First-principles data

Q: What does HSE06 with charge correction, and PBE+U band edges corrected to HSE06 give for As in Ga34In2N36?
A: The defect level above the VBM is 0.5121 eV.

Task: estimate the optB88-vdW result for NaCuO<sub>2</sub> (C2/m).
Answer: average volume per atom 11.9 Å^3/atom
As measured, it has a volume of 11.45 Å³/atom (diffraction).

Task: estimate the r2SCAN+rVV10 result for K2Na2SrP2 (R-3m).
Answer: mass density 2.40 g/cm3, energy relative to competing phases 55 meV atom⁻¹ and cohesive energy per atom 2.49 eV atom⁻¹

Q: What does DFT-r2SCAN give for VPd<sub>2</sub> (Immm)?
A: The heat of formation is -0.31 eV atom⁻¹.

Task: estimate the r2SCAN+rVV10 result for ThOS (P4/nmm).
Answer: mass density 8.76 g/cm3, energy relative to competing phases -120 meV atom⁻¹ and cohesive energy per atom 7.50 eV atom⁻¹
As measured, it has a density of 8.78 g/cm³ (PbFCl type, X-ray density).

Task: estimate the DFT-r2SCAN result for Li<sub>2</sub>SrMg<sub>2</sub>Pt (P-3m1).
Answer: ω<sub>max</sub>(Γ) without LO-TO splitting 385 cm⁻¹, frequency of the lowest-lying optical mode 25 cm⁻¹ and in-phase vibration frequency of Sr and its periodic replicas 53 cm⁻¹

Q: What does SevenNet-0 (machine-learned potential) give for a neutral vacant O site (6-fold site) in LaYAl<sub>2</sub>O<sub>6</sub> (R32) (40-atom simulation cell, with respect to the elemental phases)?
A: The defect formation enthalpy ΔH<sub>f</sub> is 7.45 eV.

Task: estimate the DFT-r2SCAN result for Nb<sub>5</sub>Pt<sub>3</sub> (C2).
Answer: spin polarization P of the electric current (P < 0 for minority spin) 0.0 %, minimum plasma frequency over all directions 1.34 eV, maximum plasma frequency over all directions 1.82 eV, product of bulk resistivity and electron mean free path 33.8 10⁻¹⁶ Ω m², best-axis resistivity scaling figure of merit ρ<sub>0</sub> × λ 27.7 10⁻¹⁶ Ω m² and resistivity × electron MFP, worst axis 42.3 10⁻¹⁶ Ω m²

Task: estimate the DFT-r2SCAN result for Ba5Ge2Bi (I4/mcm).
Answer: average volume per atom 40.2 Å^3/atom

Q: What does DFT-r2SCAN give for Co<sub>2</sub>As (P4/nmm)?
A: The net spin moment is 0.00 Bohr magnetons per atom.

Task: estimate the PET-OMAD-S (machine-learned potential) result for Hf<sub>2</sub>ZrB<sub>6</sub> (R-3m).
Answer: K<sub>0</sub> 228 GPa

Task: estimate the GW (G0W0@PBE) result for TaNbO<sub>5</sub> (Pm).
Answer: calculated band gap 3.44 eV

Q: What does DFT-r2SCAN give for BeBCN<sub>3</sub> (P2<sub>1</sub>/m)?
A: The average volume per atom is 9.3 Å^3/atom.

Task: estimate the r2SCAN+D4 result for ZrSeS (P3m1).
Answer: net spin moment 0.00 Bohr magnetons per atom

Q: What does r2SCAN+rVV10, from the optical spectrum give for SrMg<sub>2</sub>In<sub>2</sub> (I4/mmm)?
A: The free-carrier plasma energy is 4.93 eV.

Q: What does DFT (LDA) give for MgAgSn (F-43m)?
A: The C<sub>44</sub> is 32.13 GPa, the Poisson's ratio (Hill) is 0.334, the longitudinal sound velocity v<sub>l</sub> (polycrystalline) is 4.072 km s⁻¹, the transverse wave speed c<sub>T</sub> in a polycrystalline solid is 2.033 km s⁻¹ and the Debye temperature (elastic) is 244.4 K.

Task: estimate the DFT-HSE06 result for Au<sub>2</sub>O(SO<sub>4</sub>) (Cmme).
Answer: calculated band gap 1.02 eV

Q: What does DFT-HSE06 give for LiGaO<sub>2</sub> (I-42d)?
A: The net spin moment is 0.00 Bohr magnetons per atom.

Task: estimate the DFT-PBEsol result for Ni4Zn3Ge5 (P-43m) (wavelength: 633, thickness: 10).
Answer: CIE 1976 colour parameter b* 9, chroma √(a*² + b*²) 9, solar absorptivity of a planar surface 31 %, visible light transmittance of a film 10 nm thick 30 %, hyperbolic bandwidth 0.00 eV and polarization contrast in reflectance at 633 nm 0 points

Task: estimate the DFT-PBE result for AlBN2 (P3m1) (-0.75% uniaxial strain along [1-100]).
Answer: calculated band gap 4.19 eV

Task: estimate the GLLB-SC result for zinc-blende CuCl.
Answer: hole conductivity effective mass (directional harmonic mean) 1.064 m_e
Experimentally, CuCl (F-43m) has a hole mass of 2 m_e (from emission band temperature shift, exciton-electron collision emission).

Task: estimate the r2SCAN+U result for Fe3O4 (I41/amd).
Answer: energy relative to competing phases 16 meV atom⁻¹

Task: estimate the PET-OMAD-S (machine-learned potential) result for Ba<sub>3</sub>ZnCd<sub>2</sub> (P-3m1).
Answer: average volume per atom 34.6 Å^3/atom

Task: estimate the r2SCAN, from the Fermi surface result for HfTe<sub>3</sub> (C2/m).
Answer: mean intraband plasma frequency 3.69 eV